DFT results

r2SCAN predicts that hexagonal Cu2V (P6/mmm) has an unscreened free-carrier plasma energy ħω_p of 2.37 eV, a minimum principal-axis bare plasma energy ħω_p,min of 1.77 eV, a lowest plasmon energy ħω_pl of 13.61 eV, a total solar absorptance of an opaque surface of 37 %, a VLT (10 nm film) of 13 % and a hyperbolic window width of 0.00 eV. HSE06 gives tetragonal HgCu2SiS4 (I-42m) a high-frequency dielectric constant ε_∞ of 6.84, a real part of the refractive index of 2.62, a birefringence of 0.114, a reflectivity below the band gap of 0.200 and an electronic polarizability of 24.2 Å³ per formula unit. r2SCAN predicts that Cu5Au2Ga (I4/mmm) has a d_NN(Cu–Cu) of 2.50 Å, a Cu–Ga nearest-neighbor distance of 2.50 Å and a Cu–Au nearest-neighbor distance of 2.66 Å. r2SCAN predicts that hexagonal InTiPd2 (P63/mmc) has a partial DOS of Pd 4d states at E_F per eV and Pd atom of 0.12, a partial DOS of Ti 3d states at E_F per eV and Ti atom of 0.62, a partial DOS of In 5s states at E_F per eV and In atom of 0.013 and a partial DOS of In 5p states at E_F per eV and In atom of 0.24. r2SCAN with HSE06 band edges predicts that N on O's site in CsLiSO4 (Pnma) (site 4c at 0.27 0.25 0.73) (remark: The perfect crystal gains by a distortion that a defect or a carrier set off in another calculation, so it is probably unstable at 0 K, and these numbers are for the undistorted form) has a number of unpaired electrons (q = +1) of 2, a number of unpaired electrons (q = 0) of 1 and a number of unpaired electrons (q = -1) of 0.00. r2SCAN gives tetragonal Sn3AgCa4 (P4/mmm) an average Bader volume of Ca of 15.1 Å³, an average Bader volume of Ag of 33.1 Å³ and an average Bader volume of Sn of 41.8 Å³. GFN1-xTB (tight binding) predicts that orthorhombic ordered Sn0.6Si0.4 (Imma) has an atomic volume of 28.4 Å3/atom. r2SCAN shifted to the HSE06 gap predicts that orthorhombic TcSrO3 (Pnma) has a theoretical onset–gap separation (E_onset − E_gap) of 0.22 eV, a direct absorption onset at α = 10 μm⁻¹ of 3.25 eV, an absorption coefficient at 589 nm from direct transitions of 0.00 per μm and an ideal solar cell efficiency for a 0.5 μm thick absorber with direct absorption only of 5.6 %. r2SCAN predicts that tetragonal FeMnLaC2 (I-4m2) has a CIELAB lightness of 75, a CIELAB a* (+ red, − green) of 3, a b* coordinate in CIELAB colour space of 7 and a C* value in CIELAB color space of 8. HSE06 predicts that monoclinic NpMnCl5 (C2/c) has a theoretical bandgap energy of 3.58 eV. BEEF-vdW gives hexagonal tungsten carbide (P63/mmc) a density of states within about 0.2 eV of the Fermi energy of 0.289 states/eV per atom, an average band velocity magnitude at E_F of 3.537 10⁵ m/s and an energy difference ΔE with respect to the P4/nmm phase of -213.7 meV/atom. r2SCAN predicts that La and Ni on each other's sites in LaNiC2 (Amm2) (charge: 0) (remark: ends as another defect, in which an exchanged atom lies far from the site that it was given) has an antisite pair formation energy (nearby sites) of 6.54 eV. r2SCAN predicts that Hf2SiO6 (P-1) has a magnetic moment per atom of 0.00 μB per atom. r2SCAN predicts that the (11-20) facet of trigonal ULi2N2 (P-3m1) (6.9 Å film) has a magnetic moment per atom of 0.40 μB per atom. r2SCAN predicts that tetragonal Co4LaCaB4 (P4/mmm) has an interband contribution to ε_2 at 3 eV of 9.1 and an interband contribution to ε_2 at 5 eV of 6.4. HSE06 predicts that the (110) facet of tetragonal SnMg2SiAs4 (I-4) (MgSiAs2 termination above As, from the bulk band edges) has a surface ionization potential (IP) of 5.66 eV. HSE06 gives orthorhombic ZrBa2Se2S2 (Pbam) a theoretical bandgap energy of 2.20 eV. HSE06 predicts that N_i diffusion in garnet YAG (singly negative) (remark: this method missed its lab check) has a [1 1 -1] migration barrier of 1.06 eV. r2SCAN+U predicts that pyrochlore V2Lu2O7 has a Lu-projected ⟨ω_ph⟩ of 106 cm-1, a V-projected ⟨ω_ph⟩ of 272 cm-1 and an O-projected ⟨ω_ph⟩ of 414 cm-1. r2SCAN+rVV10 with HSE06 band edges predicts that the zircon-type yttrium phosphate (100)/rhodium (001) interface has a Φ_Bn of 4.01 eV. r2SCAN gives the (111) facet of beta-cobalt aluminide (half a layer of Co termination above Al) a specific surface energy of 2.61 J/m2. derived from r2SCAN and from the RPA on formation and cohesion (on r2SCAN's orbitals) predicts that monoclinic PdMg3Y (P21/m) has an absolute difference between the RPA and DFT formation energies of 0.003 eV per atom. r2SCAN gives monoclinic RbVO2(SeO4)·3H2O (P21) an energy above the ground-state hull of 1 meV/atom, a cohesive energy of 4.02 eV per atom and a mass density of 2.94 g/cm3. HSE06 gives monoclinic TaHf2ZrN4 (P2/m) a density of states within about 0.2 eV of the Fermi energy of 0.331 states/eV per atom. r2SCAN predicts that cubic CdNaRb2F6 (Fm-3m) has an atomic volume of 16.4 Å3/atom. HSE06 predicts that orthorhombic Ag4Sr2Te3S (Amm2) has an E_form of -0.82 eV per atom. r2SCAN gives the (10-12) surface of GdCuGe (P63/mmc) (ending in CuGe over 2 Gd) an atom-projected moment m of the Gd atoms closest to the surface of 7.12 μB. r2SCAN+rVV10 gives trigonal silver subfluoride (10-10) deposited on tetragonal InGaP2 (100) [zincblende (110)] a shortest nearest-neighbor distance across the interface of 2.16 Å and an interfacial dipole energy of 0.08 eV. r2SCAN gives the a-Al0.7Mg0.3O1.35/gallium nitride interface (remark: a learned potential made the glass) a gate dielectric density of 2.82 g/cm3 and an ε_∞ of the gate dielectric of 2.63. r2SCAN gives the (100) facet of A15 Ta3Sb (half a layer of Ta termination above Ta2Sb) a vacuum work function of 3.85 eV. PBEsol predicts that zinc blende mercury telluride has an atomic volume of 34.5 Å3/atom. As measured, it has a volume of 33.50 Å³/atom (diffraction). r2SCAN predicts that Pd2Zn3Al2 (C2/m) has an interband contribution to ε_2 at 3 eV of 13 and an interband contribution to ε_2 at 5 eV of 7.8.